Computed values

We ran DFT-r2SCAN on the Ba-Pt compound Ba₈Pt₅ (Amm2, orthorhombic) and found that its mean atomic volume is 35 Å³ per atom.
When Hf2NbSi (P4/mmm) is calculated with rSCAN, the mean atomic volume is 18 Å³ per atom.
When orthorhombic BeSiN₂ (Pna2₁, orthorhombic) is calculated with DFT-r2SCAN, the mean atomic volume is 8 Å³ per atom. Experiment gives it a volume of 8.36 Å³/atom (diffraction).
When Mg₃Zn₃GeO₈ (C2/m, monoclinic) is calculated with DFT (LDA), the mean atomic volume is 10 Å³ per atom.
When C₂₀H₁₆Br₂ (P-1, triclinic) is calculated with r2SCAN+rVV10, the mean atomic volume is 10 Å³ per atom. As measured, it has a volume of 10.60 Å³/atom (133 K, diffraction).
When Sr₂Bi₄Sb (strontium bismuth antimonide) (Fmmm, orthorhombic) is calculated with r2SCAN+rVV10, the mean atomic volume is 34 Å³ per atom.
When Mg₃P₂O₈ (Cmce, orthorhombic) is calculated with DFT-r2SCAN, the mean atomic volume is 10 Å³ per atom. In the lab, Mg3P2O8 (P21/c) shows a volume of 12.18 Å³/atom (diffraction).
We ran HSE06+D3 on MgCrO₄ (magnesium chromium oxide) (Cmcm, orthorhombic) and found that its mean atomic volume is 12 Å³ per atom. In experiments on it, the volume is 11.78 Å³/atom (diffraction).
When BaLaBi (I4/mmm) is calculated with r2SCAN+rVV10, the mean atomic volume is 39 Å³ per atom.
We ran DFT-PBEsol on AlB2N3 (I-4m2) (at 1.5 GPa) and found that its mean atomic volume is 7 Å³ per atom.
We ran r2SCAN+rVV10 on a random substitutional alloy of Cd₀.₆₂₉Ge₀.₃₇₁Te (F-43m, cubic) (remark: The cell didn't keep the structure that is given, since its atoms moved up to 1.2 Å from their sites and it was strained by 14%, so its values are those of a distorted form) and found that its mean atomic volume is 32 Å³ per atom.
When YNbS₄ (yttrium niobium sulfide) (P2/c, monoclinic) is calculated with DFT-HSE06, the mean atomic volume is 22 Å³ per atom.
When La4IrSeS2 (P2/m) (+2.4% uniaxial strain along [001]) is calculated with DFT-PBEsol, the mean atomic volume is 26 Å³ per atom.
We ran DFT-r2SCAN on the Ni-Al compound NiAl₂ (Fm-3m, cubic) and found that its mean atomic volume is 15 Å³ per atom.
When Li2HfO3 (Cmmm) is calculated with TPSS, the mean atomic volume is 11 Å³ per atom.
When Rh₂Ge (rhodium germanide) (P-62m, hexagonal) is calculated with PET-OMAD-S (machine-learned potential), the mean atomic volume is 14 Å³ per atom. Measurements on Rh2Ge (Pnma) find a volume of 13.73 Å³/atom (diffraction).
When LaNiCuSi2 (I-4m2) is calculated with DFT-r2SCAN, the mean atomic volume is 17 Å³ per atom.
We ran optB86b-vdW on CdP4 (P21/c) and found that its mean atomic volume is 21 Å³ per atom. Experimentally, CdP4 (P21/c) has a volume of 20.67 Å³/atom (diffraction).
We ran optB86b-vdW on ordered In₀.₂₅Ga₀.₇₅P (R3m, rhombohedral) and found that its mean atomic volume is 22 Å³ per atom.
When W₃NiB₃ (tungsten nickel boride) (Cmcm, orthorhombic) is calculated with DFT-PBE, the mean atomic volume is 10 Å³ per atom.
We ran DFT-r2SCAN on Ca2OF2 (P-3m1) and found that its mean atomic volume is 14 Å³ per atom.
When La₃Si₄ (lanthanum silicide) (Cmcm, orthorhombic) is calculated with DFT-r2SCAN, the mean atomic volume is 24 Å³ per atom.
We ran DFT-r2SCAN on the Ba-Sr-Ag compound Ba₂SrAg (Cmcm, orthorhombic) and found that its mean atomic volume is 48 Å³ per atom.
When the La-Rh-Pd compound La₈Rh₅Pd (I-4, tetragonal) is calculated with DFT-r2SCAN, the mean atomic volume is 26 Å³ per atom.
When SrNi2SiGe (Fmm2) is calculated with DFT-r2SCAN, the mean atomic volume is 17 Å³ per atom.
When LiZn2GaS4 (I-42m) is calculated with DFT-PBEsol, the mean atomic volume is 19 Å³ per atom.
We ran DFT-r2SCAN on La₂Cu₂Ge (lanthanum copper germanide) (C2/m, monoclinic) and found that its mean atomic volume is 24 Å³ per atom.
When Pt (R-3m, rhombohedral) is calculated with DFT-r2SCAN, the mean atomic volume is 15 Å³ per atom. In the lab, Pt (Fm-3m) shows a volume of 15.08 Å³/atom (diffraction).
We ran DFT-r2SCAN on Na₄InRh₃O₈ (sodium indium rhodium oxide) (R-3m, rhombohedral) and found that its mean atomic volume is 11 Å³ per atom.
When the Sr-Ir compound SrIr₂ (P6₃/mmc, hexagonal) is calculated with DFT-r2SCAN, the mean atomic volume is 19 Å³ per atom.
When the Sr-Rh-Au-Ga compound SrRhAuGa₂ (P4/nmm, tetragonal) is calculated with DFT-r2SCAN, the mean atomic volume is 20 Å³ per atom.
We ran DFT-r2SCAN on the Ca-Ag-Zn compound Ca₂Ag₉Zn₃ (C222, orthorhombic) and found that its mean atomic volume is 19 Å³ per atom.